First-principles data

r2SCAN+U and HSE06 gives Ce₂SeF₄ (No. 166) a high-frequency dielectric constant of 4.05, an ionic dielectric constant ε_ion of 13.7, an index of refraction (n) of 2.01, an optical anisotropy Δn of 0.085, a reflectance in the transparent region below the gap of 0.113 and an α_e of 13.8 Å³ per formula unit. DFT-HSE06 gives AlSbSiB3N3Te (P3) a computed minimum direct band gap of 1.08 eV. r2SCAN+rVV10 gives Cs₂ReI₆ (No. 225) a mean Bader charge on cesium atoms of 0.83 e, a mean Bader charge on rhenium atoms of 1.03 e and a mean Bader charge on iodine atoms of -0.45 e. DFT-r2SCAN gives Ca₈GaSn₂ (No. 12) a Ca 3d PDOS at E_F (states/eV/Ca atom) of 0.39, a Ga 4s PDOS at E_F (states/eV/Ga atom) of 0.026, a Ga 4p PDOS at E_F (states/eV/Ga atom) of 0.24, a Sn 5s PDOS at E_F (states/eV/Sn atom) of 0.014 and a Sn 5p PDOS at E_F (states/eV/Sn atom) of 0.13. DFT-r2SCAN predicts that LaNi₂Al₁₀ (No. 63) has a volume of 16.0 A^3/atom. r2SCAN+rVV10 predicts that Cs₃ScNp₂S₆ (No. 12) has a separation of the two highest valence bands in the VBM spin channel of 0.00 eV. DFT-r2SCAN gives K3Sr2PuO6 (C2/m) an energy above the convex hull of 0.0 meV/atom, a cohesion energy of 4.80 eV per atom, a mass per unit volume of 5.02 g/cm³ and a spin-orbit-corrected formation energy per atom of -2.623 eV per atom. DFT-r2SCAN gives ScHfIn₆ (No. 123) a magnitude of C_Q(Hf) of 282 MHz and a highest pure quadrupole resonance frequency of hafnium of 60.5 MHz. PET-OMat-S (machine-learned potential) gives HfTi₃CrC₅ (No. 160) an elastic stiffness coefficient c44 of 166.5 GPa, a Poisson's ratio (Hill) of 0.238, a longitudinal wave speed c_L in a polycrystal of 8.082 km/s, a transverse sound velocity v_t of the polycrystalline aggregate of 4.740 km/s and an elastic-constant Debye temperature T_D of 718.5 K. r2SCAN+rVV10 with HSE06 band edges gives Sn substituting for In in Ag₂InGaSe₄ (No. 82) (at the chemical potential limit most favorable to the defect) a formation energy at the VBM for charge state +1 of -0.30 eV, a formation energy at the VBM for charge state 0 of 0.86 eV and a formation energy at the VBM for charge state -1 of 2.13 eV. DD-r2SCANH gives Cs2HfBr6 (Fm-3m) (on the lattice of Cs2HfI6) a computed direct band gap of 6.558 eV. DFT-r2SCAN gives Ni₃PtSi₄ (No. 6) a bulk modulus B of 183 GPa. OFR2 predicts that Th₇Rh₃ (No. 186) has a total magnetic moment per atom of 0.00 μB per atom. DFT-r2SCAN gives ScAlIrO₆ (No. 163) a magnitude of C_Q(Al) of 1.24 MHz, a highest pure quadrupole resonance frequency of aluminum of 0.366 MHz, an O-site V_zz of 6.88 ×10²¹ V/m², an EFG asymmetry (O) of 0.18, a magnitude of C_Q(O) of 4.26 MHz and a highest pure quadrupole resonance frequency of oxygen of 1.27 MHz. DFT-r2SCAN gives Zn₇Ga₂ (No. 162) an imaginary part of the interband dielectric function at 3 eV of 12 and an imaginary part of the interband dielectric function at 5 eV of 1.6. HSE12 gives a (11-20) slab of Li₆NCl₃ (No. 164) (7.2 Å thick film) a surface ionization energy of 4.33 eV. DFT-r2SCAN predicts that Sc₂Zr₈O₁₉ (No. 115) has a largest component of the Pockels tensor of 0.72 pm/V, a largest product of the cubed refractive index and the Pockels coefficient of 7.92 pm/V and a highest n³r normalized by the relative permittivity in the field direction of 0.16 pm/V. r2SCAN+rVV10 gives Y₅BiP₄ (No. 166) a ΔH_f of -1.72 eV per atom. r2SCAN+rVV10 predicts that Tl₃In₄GaI₈ (No. 166) has a volume of 40.5 A^3/atom. DFT-r2SCAN predicts that PdPt4InGe (P4/mmm) has a spectral position of the reflectivity minimum of 560 nm and a reflectance R(λ_dip) of 58 %. DFT-r2SCAN gives PaHSe (No. 187) a ΔH_f of -1.15 eV per atom. r2SCAN+U+rVV10 predicts that Cs₂PbFeBr₆ (No. 71) has a m_e* of 1.60 m₀. r2SCAN+U predicts that BaSrFe2O6 (P4/mmm) has a Ba 5d PDOS at E_F (states/eV/Ba atom) of 0.003, a Sr 4d PDOS at E_F (states/eV/Sr atom) of 0.003, a Fe 3d PDOS at E_F (states/eV/Fe atom) of 0.10 and an O 2p PDOS at E_F (states/eV/O atom) of 0.18. DFT-r2SCAN predicts that RbGaO₂ (No. 61) has a volume of 16.2 A^3/atom. DFT-r2SCAN predicts that zinc-blende calcium telluride has a mass per unit volume of 3.14 g/cm³, a decomposition energy ΔE_d (compound minus competing phases) of 282 meV/atom and a cohesion energy of 3.82 eV per atom. In the lab, CaTe (B1, Fm-3m) shows a density of 4.33 g/cm³. In the lab, CaTe (Fm-3m) shows a cohesive energy of 662 kJ/mol, or 3.43 eV per atom (heats of formation). r2SCAN+U+rVV10 predicts that Na₂TlTiCl₆ (No. 1) has a saturation magnetisation μ_0M_s of 0.045 T. DFT-r2SCAN predicts that La2Au6Ga3 (R-3c) has a magnitude of C_Q(Ga) of 14.1 MHz and a highest pure quadrupole resonance frequency of gallium of 7.17 MHz. r2SCAN+rVV10 gives Tl₂TbHoSe₄ (No. 10) a m_e*[010] of 0.61 m₀, an electron mass 3° off the a-axis of 0.64 m₀ and an electron effective mass at 3° from c* of 3.1 m₀. SCAN+rVV10 predicts that Tl2VF6 (Fm-3m) has a spin polarization P close to the Fermi level of 100 % and a maximum atom-resolved spin moment of 1.010 Bohr magnetons. DFT-r2SCAN gives FePdPtCu (No. 119) an elastic shear modulus of 75.2 GPa, a tensile modulus of 200 GPa, a Poisson's ratio σ of 0.33, a mass per unit volume of 12.9 g/cm³, a bulk modulus −V(∂P/∂V) of 200 GPa and an A_U of 1.3. DFT-r2SCAN predicts that calcium magnesium metasilicate (No. 15) has a volume of 12.5 A^3/atom. Measurements on CaMgSi2O6 (C2/c) find a volume of 10.96 Å³/atom (297 K, diffraction). DFT-r2SCAN gives Th₅Ge₄As (No. 87) an imaginary part of the interband dielectric function at 3 eV of 14 and an imaginary part of the interband dielectric function at 5 eV of 8.2.